Calculated properties

Q: What does PET-OMat-S (machine-learned potential) give for Ag3Ga [Pm-3m]?
A: The E_form is 0.0 eV per atom.

Task: estimate the r2SCAN result for RuPt3 [P4/nmm].
Answer: E_form 0.0 eV per atom

Task: estimate the vdW-DF-cx result for Ag7AsS6 [P213].
Answer: E_form -0.1 eV per atom
Experimentally, Ag7AsS6 (P213) has a formation enthalpy of -201.9 kJ/mol (powder, 298 K, EMF with solid electrolyte).

Task: estimate the r2SCAN result for Sr2Au4Ga3Sn [P-4m2].
Answer: E_form -0.6 eV per atom

Q: What does r2SCAN give for double perovskite LiLa2SbO6?
A: The E_form is -2.9 eV per atom.

Q: What does HSE06 give for Nb7Ru [I4/mmm]?
A: The E_form is -0.2 eV per atom.

Task: estimate the r2SCAN result for La4O4S3 [Amm2].
Answer: E_form -3.2 eV per atom

Task: estimate the r2SCAN+U result for Ni2Ga2O5 [Pmma].
Answer: E_form -1.8 eV per atom